Simulation summary

Task: estimate the r2SCAN result for tungsten mononitride (WN) [Cm].
Answer: G-modulus 200 GPa, tensile modulus 507 GPa, Poisson's ratio ν 0.27, density ρ 15.1 g/cm³, B 360 GPa and universal anisotropy 0.13
Experiment gives WN (P-6m2) a bulk modulus of 383 GPa. Experiment gives WN (hexagonal, P-6m2) a density of 15940 kg/m³. Experiment gives WN (phase not stated) a Young's modulus of 390 GPa (single crystal).